DFT results

spinel CuAl5S8 by r2SCAN shifted to the HSE06 gap → long-wavelength limit of the optical refractive index n_∞ 2.43, ε_inf 5.93, refractive index at 589 nm 2.55, direct absorption edge (α = 1 μm⁻¹) 2.57 eV, computed absorption onset energy minus bandgap 0.08 eV, direct absorption edge (α = 10 μm⁻¹) 4.70 eV
ordered AlP0.5Sb0.5 (R3m, #160), under an applied pressure of 4 GPa by hybrid DFT (HSE06) → computed electronic band gap 0.9 eV
C2 Nb1 V2 (R-3m, #166) by MACE-MPA-0 (machine-learned potential) → lowest zone-center optical phonon frequency (negative if imaginary) 166.6 cm-1
melt-quenched amorphous W3SiN by DFT (r2SCAN) (remark: a learned potential made the glass) → harmonic specific heat at 500 K 0.196 J/(g K), harmonic specific heat at 600 K 0.200 J/(g K)
KNi2Te3 (P-3m1) by r2SCAN+rVV10 → minimum Ni–Te interatomic distance 2.49 Å, minimum K–Ni interatomic distance 3.23 Å
Ba1 C4 Mg3 O12 (R32, #155), O_i defect by r2SCAN with HSE06 band edges (remark: further charges may be stable) → no. of unpaired e⁻ (charge 0) 0.00, no. of unpaired e⁻ (charge -1) 1, no. of unpaired e⁻ (charge -2) 0.00
Hf1 Nb1 Ni1 Si2(010) surface (C2/m, #12), t_film = 7.6 Å by DFT (r2SCAN) → near-Fermi-level density of states (DOS, window half-width ≈ 0.2 eV) 0.624 states/eV per atom
Ba1 Cu1 Sb1 (P6_3/mmc, #194), free carriers (electrons) by HSE06 + SOC → peak thermoelectric power factor per relaxation time at 300 K for a thermopower magnitude of 100 μV/K or more 8.0 ×10¹⁰ W/(m K² s), peak thermoelectric power factor per relaxation time at 600 K for a thermopower magnitude of 100 μV/K or more 37 ×10¹⁰ W/(m K² s)
Cr3 Mn1 Na3 S8 (R-3m, #166) by DFT (r2SCAN) → electron effective mass in the ab plane 0.53 m_0, electron mass parallel to the c-axis 0.85 m_0
YPtAu2 (P4/mmm) by PET-OMAD-S (machine-learned potential) (remark: without LO-TO splitting) → highest Γ-point phonon frequency 183 cm-1
Ga2 Rh1 Sr6 (P-62m, #189) by DFT (r2SCAN) → mean Bader atomic volume of strontium 24.7 Å3, mean Bader atomic volume of rhodium 49.9 Å3, mean Bader atomic volume of gallium 54.6 Å3
Ge1 Pd1 Se1 (Pca2_1, #29) by DFT (r2SCAN) → real dielectric function ε_1(633 nm) 18, optical dielectric constant (imaginary part, 633 nm) 31
La3 N5 Ru1 (Immm, #71) by a learned potential, on a structure that the potential relaxed and DFT didn't → V_MLIP (MLIP-relaxed geometry, not DFT-relaxed) 14.70 Å^3/atom, energy of formation ΔE_f from a machine-learned interatomic potential at the geometry optimized with that potential rather than DFT -0.762 eV per atom, machine-learned force field energy above the hull of competing phases (MLFF-optimised geometry, not optimised by DFT) 218 meV/atom
Mg2Ru5GaB2 (Pmc21) by DFT (r2SCAN) → elastic stiffness constant C44 72.6 GPa, elastic stiffness constant C55 103 GPa, elastic stiffness constant C66 99.8 GPa
Cr1 Ni2 Rh5 (I4/mmm, #139) by DFT (r2SCAN) → V_zz(Cr) -0.44 ×10²¹ V/m², Cr-site field-gradient asymmetry parameter 0.00, magnitude of the Cr quadrupole coupling constant 1.60 MHz, position of the highest-frequency peak in the chromium NQR spectrum 0.801 MHz, V_zz(Ni) -1.72 ×10²¹ V/m², Ni-site field-gradient asymmetry parameter 0.00
RhP (Pnma) by DFT (r2SCAN) → Fermi-level DOS projected onto Rh 4d orbitals (per eV per Rh atom) 0.51, Fermi-level DOS projected onto P 3p orbitals (per eV per P atom) 0.21
Au1 Ba1 Te3 V1 (P2_1/m, #11) by r2SCAN+rVV10 → unsigned on-site spin magnetic moment (V, w/ SOC) 2.31 Bohr magnetons, total spin moment (SOC included) 2.20 μB per formula unit
2H delafossite AgCoO2, H_i defect by r2SCAN with HSE06 band edges → charge-state transition level (+/0) referenced to the VBM 2.15 eV, charge-state transition level (+/0) under the CBM 0.61 eV
CaMg4 (Immm) by DFT (r2SCAN) → number of electrons outside the atoms per formula unit 0.33
Cr2 Li1 Se6 Ti1 (P-3m1, #164), V_Li^× defect, lithium-rich environment by r2SCAN+rVV10 → unrelaxed formation energy E_f 2.46 eV, total magnetic moment change ΔM 0.8 Bohr magnetons
K3 La2 Pu1 S6 (C2/m, #12) by r2SCAN+rVV10 → magnetic moment 0.4 μB per atom
C40 NbGe2 by anisotropic Eliashberg theory in r2SCAN → anisotropic Migdal–Eliashberg critical temperature T_c calculated with r²SCAN 5.8 K; vs measured: superconducting temperature = 2 K (roughly, by heat capacity, on a single crystal)
CsNa2Be6(BO3)5 (C2) by DFT (r2SCAN) → formation energy from the elements -2.7 eV per atom
O12 Pd1 Sr4 Ti3 (P-1, #2), free carriers (electrons) by HSE06 + SOC → S at carrier concentration 1e+18 cm⁻³ and T = 600 K -540 μV/K, S at carrier concentration 1e+19 cm⁻³ and T = 600 K -342 μV/K, S at carrier concentration 1e+20 cm⁻³ and T = 600 K -151 μV/K, S at carrier concentration 1e+21 cm⁻³ and T = 600 K -65 μV/K
Cd1 In1 Sb1 Te1 (R3m, #160), V_Cd defect, in the growth regime where the defect forms most readily by r2SCAN+rVV10 with HSE06 band edges (remark: further charges may be stable) → formation energy at the VBM for charge state -1 1.71 eV, formation energy at the VBM for charge state -2 2.12 eV
Al1 Na2 Ni1 O4 (P2/m, #10) by r2SCAN+U → magnetic moment 0.1 μB per atom
Cu2 S3 Se1 Si1 Zn1 (Cm, #8) by r2SCAN + SOC → Seebeck coefficient α (undoped, direction of maximum σ, T = 900 K) -486 μV/K, intrinsic thermopower along the second most conductive direction at 900 K -610 μV/K, zero-doping Seebeck coefficient at 900 K in the third most conductive principal direction -569 μV/K
Cu1 F2 Na1 (R-3m, #166) by SevenNet-l3i5 (machine-learned potential) → lowest zone-center optical phonon frequency (negative if imaginary) 117.7 cm-1
X2-Sc2SiO5 (C2/c), at 600 K by DFT (r2SCAN) → frequency below which phonons contribute 50% of κ_L in 100 nm grains 79 cm-1, frequency below which phonons contribute 90% of κ_L in 100 nm grains 415 cm-1
Hf2 N2 O1 (I4/mmm, #139) by DFT (PBEsol) → formation energy from the elements -2.3 eV per atom
Pb2 S5 Se3 W2 (P3m1, #156), lattice parameters set to W2Sn2S5Se3 values by r2SCAN+rVV10 (remark: doubtful: a control may not isolate what it is meant to, or may not be quite as described) → mean nearest-neighbour distance 2.595 Å, ⟨d_NN⟩ (Pb site, 6-fold coordination) 2.820 Å
In2 S1 Sn1 Te2 (P3m1, #156) by MACE-MPA-0 (machine-learned potential) → formation energy from the elements -0.3 eV per atom